DFT results

AgCuZn4 (C2/m) by PET-OMAD-S (machine-learned potential) (remark: doubtful: it relaxed to a cell whose proportions differ from the given one's by over 8%; without LO-TO splitting) -> highest Γ-point phonon frequency 204 cm^-1
SnIn$_{2}$Au$_{6}$ (No. 12) by PET-MAD-S 1.6 (machine-learned potential) (remark: without LO-TO splitting) -> highest Γ-point phonon frequency 142 cm^-1
RuWV$_{4}$ (No. 65) by hybrid DFT (HSE06) (remark: without LO-TO splitting) -> highest Γ-point phonon frequency 356 cm^-1
V$_{3}$Sr$_{2}$O$_{9}$ (No. 9) by r2SCAN+U (remark: without LO-TO splitting) -> highest Γ-point phonon frequency 974 cm^-1
URb$_{2}$F$_{8}$ (No. 44) by DFT (r2SCAN) (remark: has imaginary modes; without LO-TO splitting) -> highest Γ-point phonon frequency 579 cm^-1
In$_{3}$Bi$_{2}$S$_{7}$ (No. 36) by r2SCAN+rVV10 (remark: without LO-TO splitting) -> highest Γ-point phonon frequency 308 cm^-1
zinc-blende ZnTe, +2.25% shear strain between [001] and [110] by DFT (LDA) (remark: without LO-TO splitting) -> highest Γ-point phonon frequency 192 cm^-1; vs experimental value: unstrained ZnTe (zinc blende, F-43m): highest zone-centre phonon = 177 cm⁻¹ (single crystal, 300 K, off-resonance Raman)
SmRuAsO (P4/nmm) by DFT (r2SCAN) (remark: without LO-TO splitting) -> highest Γ-point phonon frequency 479 cm^-1